DFT results

Q: What does r2SCAN meta-GGA give for UNi4P2 [P42/mnm] (remark: metallic, and in good metals electrons carry most of the heat)?
A: The B/G ratio is 2.58, the longitudinal elastic wave velocity (v_l) is 5.37 km/s, the shear-wave speed c_s is 2.71 km/s, the average acoustic velocity is 3.04 km/s, the Debye temp. is 387 K and the minimum lattice thermal conductivity is 1.1 W/(m K).

Task: estimate the r2SCAN meta-GGA result for sodium hydrogen selenate (NaHSeO4) [P21/c].
Answer: B/G ratio 1.81, longitudinal elastic wave velocity (v_l) 4.00 km/s, shear-wave speed c_s 2.26 km/s, average acoustic velocity 2.51 km/s, Debye temp. 319 K and minimum lattice thermal conductivity 0.86 W/(m K)

Q: What does r2SCAN+U give for Sr3NiRhO6 [R-3c]?
A: The B/G ratio is 2.06, the longitudinal elastic wave velocity (v_l) is 5.80 km/s, the shear-wave speed c_s is 3.14 km/s, the average acoustic velocity is 3.51 km/s, the Debye temp. is 440 K and the minimum lattice thermal conductivity is 1.2 W/(m K).
Experimentally, Sr3NiRhO6 (R-3c) has a Debye temperature of 290 K (polycrystal, calorimetric, relaxation calorimetry).

Q: What does r2SCAN+rVV10 give for Sc5SiTe5 [C2/m] (remark: metallic, and in good metals electrons carry most of the heat)?
A: The B/G ratio is 1.50, the longitudinal elastic wave velocity (v_l) is 4.70 km/s, the shear-wave speed c_s is 2.79 km/s, the average acoustic velocity is 3.09 km/s, the Debye temp. is 310 K and the minimum lattice thermal conductivity is 0.65 W/(m K).

Q: What does r2SCAN meta-GGA give for neodymium sulfate (Nd2(SO4)3) [C2/c]?
A: The B/G ratio is 1.93, the longitudinal elastic wave velocity (v_l) is 5.16 km/s, the shear-wave speed c_s is 2.85 km/s, the average acoustic velocity is 3.18 km/s, the Debye temp. is 392 K and the minimum lattice thermal conductivity is 1.0 W/(m K).

Task: estimate the r2SCAN meta-GGA result for calcium indium sulfide (CaIn2S4) [P4122].
Answer: B/G ratio 2.96, longitudinal elastic wave velocity (v_l) 5.04 km/s, shear-wave speed c_s 2.43 km/s, average acoustic velocity 2.74 km/s, Debye temp. 282 K and minimum lattice thermal conductivity 0.66 W/(m K)

Q: What does r2SCAN meta-GGA give for BiPd3O6 [Cmmm] (remark: metallic, and in good metals electrons carry most of the heat)?
A: The B/G ratio is 3.17, the longitudinal elastic wave velocity (v_l) is 5.63 km/s, the shear-wave speed c_s is 2.66 km/s, the average acoustic velocity is 2.99 km/s, the Debye temp. is 385 K and the minimum lattice thermal conductivity is 1.1 W/(m K).

Q: What does r2SCAN meta-GGA give for V2Te2O9 [Fdd2]?
A: The B/G ratio is 1.45, the longitudinal elastic wave velocity (v_l) is 3.97 km/s, the shear-wave speed c_s is 2.38 km/s, the average acoustic velocity is 2.63 km/s, the Debye temp. is 330 K and the minimum lattice thermal conductivity is 0.86 W/(m K).

Q: What does r2SCAN meta-GGA give for ErCo12B6 [R-3m] (remark: metallic, and in good metals electrons carry most of the heat)?
A: The B/G ratio is 1.88, the longitudinal elastic wave velocity (v_l) is 6.63 km/s, the shear-wave speed c_s is 3.70 km/s, the average acoustic velocity is 4.11 km/s, the Debye temp. is 574 K and the minimum lattice thermal conductivity is 1.7 W/(m K).

Q: What does r2SCAN meta-GGA give for Y5CoRh4 [P4/mmm] (remark: metallic, and in good metals electrons carry most of the heat)?
A: The B/G ratio is 2.57, the longitudinal elastic wave velocity (v_l) is 4.59 km/s, the shear-wave speed c_s is 2.32 km/s, the average acoustic velocity is 2.60 km/s, the Debye temp. is 286 K and the minimum lattice thermal conductivity is 0.70 W/(m K).

Q: What does r2SCAN+rVV10 give for 1T-tantalum diselenide (remark: metallic, and in good metals electrons carry most of the heat)?
A: The B/G ratio is 1.43, the longitudinal elastic wave velocity (v_l) is 3.16 km/s, the shear-wave speed c_s is 1.90 km/s, the average acoustic velocity is 2.10 km/s, the Debye temp. is 223 K and the minimum lattice thermal conductivity is 0.49 W/(m K).
In experiments on it, the Debye temperature is 206 K (calorimetric, PPMS specific heat).

Task: estimate the r2SCAN meta-GGA result for SrAg2 [P6/mmm] (remark: metallic, and in good metals electrons carry most of the heat).
Answer: B/G ratio 2.49, longitudinal elastic wave velocity (v_l) 3.20 km/s, shear-wave speed c_s 1.64 km/s, average acoustic velocity 1.84 km/s, Debye temp. 183 K and minimum lattice thermal conductivity 0.40 W/(m K)

Task: estimate the r2SCAN+rVV10 result for InSbS4 [P2/m].
Answer: B/G ratio 1.62, longitudinal elastic wave velocity (v_l) 3.79 km/s, shear-wave speed c_s 2.21 km/s, average acoustic velocity 2.45 km/s, Debye temp. 256 K and minimum lattice thermal conductivity 0.56 W/(m K)

Q: What does r2SCAN meta-GGA give for Na4Ga3Si3O12Cl [P-43n]?
A: The B/G ratio is 2.40, the longitudinal elastic wave velocity (v_l) is 5.73 km/s, the shear-wave speed c_s is 2.97 km/s, the average acoustic velocity is 3.32 km/s, the Debye temp. is 396 K and the minimum lattice thermal conductivity is 1.0 W/(m K).

Task: estimate the r2SCAN+rVV10 result for BaPt2P [I41/amd] (remark: metallic, and in good metals electrons carry most of the heat).
Answer: B/G ratio 4.16, longitudinal elastic wave velocity (v_l) 3.77 km/s, shear-wave speed c_s 1.61 km/s, average acoustic velocity 1.82 km/s, Debye temp. 183 K and minimum lattice thermal conductivity 0.45 W/(m K)

Q: What does r2SCAN meta-GGA give for Zn3SeS2 [Cc]?
A: The B/G ratio is 2.18, the longitudinal elastic wave velocity (v_l) is 5.10 km/s, the shear-wave speed c_s is 2.72 km/s, the average acoustic velocity is 3.04 km/s, the Debye temp. is 330 K and the minimum lattice thermal conductivity is 0.78 W/(m K).